DFT results

TaGa3 (I4/mmm) | PBE | formation energy: -0.16 eV atom⁻¹
tetragonal LaOCl | r²SCAN | formation energy: -3.49 eV atom⁻¹ [experimental value: formation enthalpy = -3.502 eV/atom (powder, average of published experimental values)]
CuMnF4 (No. 4) | r²SCAN+U | formation energy: -2.39 eV atom⁻¹
Nb2TaC3 (No. 164) | optB86b-vdW | formation energy: -0.68 eV atom⁻¹
V3GeC (Cmcm) | r²SCAN | formation energy: -0.54 eV atom⁻¹
Ca2Co3Ge5 (Ibam) | r²SCAN | formation energy: -0.36 eV atom⁻¹
AgRh3 (Pm-3m) | PBEsol | formation energy: 0.30 eV atom⁻¹
HfGeSe (No. 129) | r²SCAN | formation energy: -1.04 eV atom⁻¹
Th3N4 (No. 166) | HSE06 | formation energy: -1.70 eV atom⁻¹ [experimental value: formation enthalpy = -1290 kJ/mol (298 K, direct measurement of the heat of formation)]
SbClF2 (Cm) | HSE06+D3 | formation energy: -1.87 eV atom⁻¹
LaYP2 (R-3m) | r²SCAN | formation energy: -1.83 eV atom⁻¹
SrCrSb (P4/nmm) | r²SCAN | formation energy: -0.70 eV atom⁻¹
defect chalcopyrite HgAl2Se4 (I-4) | r²SCAN | formation energy: -0.83 eV atom⁻¹
HgF (No. 139) | optB86b-vdW | formation energy: -1.25 eV atom⁻¹ [experimental value: formation enthalpy = -485.34 kJ/mol for Hg2F2, or -1.2576 eV/atom (298 K)]
NaInGeTe4 (I-4) | r²SCAN+rVV10 | formation energy: -0.42 eV atom⁻¹
AgMo2O6 (No. 59) | r²SCAN | formation energy: -1.76 eV atom⁻¹